crystal; space group; case; method; resistivity ρ at 300 K [μΩ·cm]; observed
ScAgGa; Imm2; -; PBEsol; 24.6; -
Ti3Ir2ZnGa2Al; Amm2; -; r²SCAN; 95.6; -
VNi2Zn; P4/mmm; -; r²SCAN; 13.0; -
orthorhombic osmium diboride; Pmmn; external pressure of 6 GPa; r²SCAN; 24.2; OsB2 (orthorhombic, Pmmn) at ambient pressure: resistivity = 36 μΩ cm (ceramic, 300 K, four-probe ac resistivity)
SrMgZnAl2; I-4m2; with the lattice vectors of SrMgZnGa2; PBEsol; 12.9; -
L12 Pt3In; Pm-3m; -; PBEsol + SOC; 30.0; -